According to DFT (r2SCAN), CsYTlInI6 in R3 (remark: doubtful) has an electron effective mass m* of 2.47 m_e.
At the r²SCAN+rVV10 level, Tl3TaSeS3 in R3m shows an average Bader volume of Tl of 29.7 Å3, an average Bader volume of Ta of 14.8 Å3, an average Bader volume of Se of 33.5 Å3 and an average Bader volume of S of 30.6 Å3.
At the DFT (r2SCAN) level, CoPt(101) surface in Pmma (Co-terminated, with Pt beneath) shows an E_vac − E_F of 4.62 eV.
According to DFT (r2SCAN), Rh4Zn3As in P4/mmm has an electric field gradient (EFG) V_zz at rhodium nuclei of 3.90 ×10²¹ V/m², a η_Q(Rh) of 0.94, an electric field gradient (EFG) V_zz at arsenic nuclei of 1.03 ×10²¹ V/m², a η_Q(As) of 0.00, a magnitude of e²qQ/h at the As site of 7.77 MHz and a highest ν_NQR(As) of 3.89 MHz.
According to DFT (r2SCAN), a neutral vacant O site in GdTa7O19 in P-6c2 (site 4h at 1/3 2/3 0.17, O-rich) has a ΔE_f without atomic relaxation of 5.59 eV and a change in net magnetic moment of 0.0 μB.
According to DFT-PBEsol, TaZnGaSi in I-4m2 has an ab-plane electron-phonon resistivity at 300 K of 34.75 μΩ cm, a phonon-limited electrical resistivity ρ_c at 300 K of 37.39 μΩ cm, an electron-phonon interaction constant lambda of 0.575 and an electron mean free path at 300 K of 4.828 nm.
At the r²SCAN+U level, Ag2Ni3Cl8 in C2/m shows an electron effective mass m_n* (density of states) of 5.6 m_e, a conduction band effective density of states N_c at 300 K of 3.3e+20 cm⁻³, a gap to the next-higher conduction band in the same spin channel of 0.04 eV, a hole mass of 2.7 m_e, a density of states effective mass of holes of 3.8 m_e and an effective valence band density of states (300 K) of 1.8e+20 cm⁻³.
At the r²SCAN+rVV10 level, CsHgAuS2 in Cmme shows a m_h* along b of 0.67 m_e, a hole effective mass along c of 0.71 m_e and an effective mass of holes in the a direction of 1.2 m_e.
At the DFT (r2SCAN) level, LaAuOS in Cmme shows an E_f of -2.21 eV atom⁻¹.
According to DFT (r2SCAN), TiNb3CN3 in R3m (-3% biaxial strain in the (10-10) plane) has a cell length a of 3.142 angstrom, a lattice parameter c of 29.55 angstrom, a density of 7.719 g/cm^3, a mean nearest-neighbor separation of 2.128 angstrom, a minimum distance from Ti to its nearest neighbors of 2.061 angstrom and a longest Ti bond length in the first coordination shell of 2.228 angstrom.
At the DFT (LDA) level, ZrCdGa2 in P4/mmm shows an electronic DOS in a window of about ±0.2 eV centered on the Fermi energy of 0.305 states/eV per atom.
At the r²SCAN+rVV10 level, InSn4Sb7 in P3m1 shows a magnetic moment of 0.00 Bohr magnetons per atom.
According to r²SCAN+rVV10, Cs2GeO2S in C2/m has an electron effective mass m_n* (density of states) of 0.42 m_e, a conduction band effective density of states N_c at 300 K of 6.9e+18 cm⁻³, an energy separation to the next conduction band of 1.52 eV, a hole mass of 3.7 m_e, a density of states effective mass of holes of 6.3 m_e and an effective valence band density of states (300 K) of 3.9e+20 cm⁻³.
At the DFT (r2SCAN) level, Ca2Pt2In3Ge in Cm shows a mean atomic volume of 21.6 Å3/atom.
At the DFT (r2SCAN) level, Ti at the Sc position in ScCuZrSe4 in Imma (1 in 4) shows a substitutional energy of 1.60 eV.
According to DFT (r2SCAN), Pt2Ge3 in Pnma has a density of states at the Fermi level of 0.21 per eV per atom.
At the hybrid DFT (HSE06) level, KCe(SO4)2·H2O in P21/c shows an ion-clamped dielectric constant of 2.49, an optical index n of 1.58, a birefringence magnitude of 0.053, an optical reflectivity at photon energies below E_g of 0.050 and an electronic polarizability of 15.6 Å³ per formula unit. When it is measured, the refractive index is 1.606 (single crystal, at 591 nm, greatest principal value, 298 K).
According to r²SCAN+rVV10, 1T-niobium(IV) telluride (remark: the magnetic order is undecided) has a largest local moment of 0.21 μB, a magnetisation μ_0M of 0.00 T, a modulus of the electron spin polarization P(E_F) of 0.00 % and an energy advantage of parallel spin alignment over the best alternative arrangement of -2 meV per magnetic atom.
According to DFT (r2SCAN), Tm2YbS4 in Pnma has a density of states at the Fermi level of 0.34 per eV per atom.
According to DFT-PBEsol, NbV2 in Fd-3m has a density of 7.32 g/cm^3, an energy relative to competing phases of 13 meV/atom and a density of states at the Fermi level of 1.84 per eV per atom.
According to r²SCAN+U, MgV2O4 in I41/a has a maximum spin moment within an atomic sphere of 1.50 μB and an E(best non-AM order) − E(best AM order) of -2.8 meV per magnetic atom. Measurements on MgV2O4 (tetragonally distorted spinel, I-4m2) find an ordered moment of 0.47 μB (for V, neutron diffraction).
At the DFT (r2SCAN) level, neodymium oxyselenide in P-3m1 (at 300 K) shows a frequency at 50% cumulative lattice thermal conductivity for 100 nm grains of 89 cm-1 and a frequency at 90% cumulative lattice thermal conductivity for 100 nm grains of 141 cm-1.
At the DD-RSH-CAM level, interstitial H in Y2Mo3O12 in P-421m (remark: further charges may be stable) shows a (+1/0) charge transition level above the VBM of 5.20 eV and a (+1/0) charge transition level below the CBM of 1.85 eV.
According to HSE06+SOC, hole transport in MgInGaF6 in P312 has a Seebeck coefficient α for a doping density of 1e+18/cm³ at 900 K of 771 uV/K, a Seebeck coefficient α for a doping density of 1e+19/cm³ at 900 K of 573 uV/K, a Seebeck coefficient α for a doping density of 1e+20/cm³ at 900 K of 375 uV/K and a Seebeck coefficient α for a doping density of 1e+21/cm³ at 900 K of 186 uV/K.
According to DFT (r2SCAN), hR24-tungsten triboride has a density of states at the Fermi level of 0.088 per eV per atom.
At the DFT (r2SCAN) level, Nb4Co in Ibam shows an electronic DOS in a window of about ±0.2 eV centered on the Fermi energy of 0.935 states/eV per atom.
At the r²SCAN+rVV10 level, AgCd2GaTe4 in I-42m shows an rms displacement of Ag along c at 298 K of 0.179 angstrom, an rms thermal displacement of Ag atoms normal to the c axis at 298 K of 0.174 angstrom, an rms displacement of Cd along c at 298 K of 0.152 angstrom, an rms thermal displacement of Cd atoms normal to the c axis at 298 K of 0.154 angstrom, an rms displacement of Ga along c at 298 K of 0.121 angstrom and an rms thermal displacement of Ga atoms normal to the c axis at 298 K of 0.127 angstrom.
According to SCAN+rVV10, Ti2AuAl in I4/mmm (on the lattice of Hf2AuAl) has a theoretical band gap E_g of 0.00 eV.
At the DFT (r2SCAN) level, CaMgRhIn3 in Pmma shows a CIE L* of 82, a CIE a* of 1, a CIE b* of 1 and a C* (CIELAB color) of 1.
According to r²SCAN+rVV10, KScGeTe3 in P21/m has an average Bader volume of K of 22.2 Å3, an average Bader volume of Sc of 11.8 Å3, an average Bader volume of Ge of 21.2 Å3 and an average Bader volume of Te of 45.0 Å3.
At the DFT (r2SCAN) level, NaH6PO6 in P212121 (at 2.5 GPa) shows a volumetric change of -8.206 %.
According to r²SCAN+U, CeMnIrO6 in P-31c has a magnetic moment of 0.22 Bohr magnetons per atom.